The electron affinity of Ru is 1.05 eV.

The electron affinity of Mn is not positive, as its atom forms no stable anion.